Calculated properties

Calculations on Lu3FeSb (space group Pm-3m, no. 221) with PET-OMat-S (machine-learned potential) yield a formation energy of -0.20 eV/atom.
With r2SCAN+rVV10, we obtain for ZnB4Sb3 (space group P1, no. 1) a formation energy of 0.05 eV/atom.
With HSE06 hybrid DFT, we obtain for ordered In0.5Al0.5As0.5Sb0.5 (space group Pmn21, no. 31) a formation energy of -0.34 eV/atom.
With GGA-PBEsol, we obtain for Zn2AlBiO6 (space group R3, no. 146) a formation energy of -1.63 eV/atom.
Calculations on TiVMo14 (space group Cmmm, no. 65) with r2SCAN meta-GGA yield a formation energy of -0.07 eV/atom.
When TiAl (P4/mmm) is measured, the formation enthalpy is -72.81 kJ/mol. Calculations on TiAl (space group Pmma, no. 51) with DFT-LDA (remark: doubtful: it includes the strain energy of another functional's geometry) yield a formation energy of -0.39 eV/atom.
Calculations on Ag2CdSiSe4 (space group I-42m, no. 121) with r2SCAN+rVV10 yield a formation energy of -0.41 eV/atom.
Calculations on Mo3IrB3 (space group Cmcm) with r2SCAN meta-GGA yield a formation energy of -0.44 eV/atom.
With HSE06 hybrid DFT, we obtain for Cu10W8O29 (space group Fmm2, no. 42) a formation energy of -1.58 eV/atom.
With WC, we obtain for Sr2MnCdO2Se2 (space group Cm, no. 8) (remark: doubtful: it includes the strain energy of another functional's geometry) a formation energy of -1.80 eV/atom.
With r2SCAN+rVV10, we obtain for sulvanite-type Cu3TaTe4 a formation energy of -0.29 eV/atom.
With WC, we obtain for ScAlGe (space group Cmcm, no. 63) a formation energy of -0.64 eV/atom.
With r2SCAN+rVV10, we obtain for HfRuTaO7 (space group P21/c) a formation energy of -2.60 eV/atom.
Calculations on Ba3Ca3Bi2SbH3 (space group R32, no. 155) with r2SCAN+rVV10 (remark: doubtful: it includes the strain energy of another functional's geometry) yield a formation energy of -0.97 eV/atom.
Calculations on LuCo2As2 (space group I4/mmm, no. 139) with GGA-PBEsol yield a formation energy of -0.69 eV/atom.
Calculations on K2Na(NH2)3 (space group P42/m) with r2SCAN meta-GGA yield a formation energy of -0.43 eV/atom.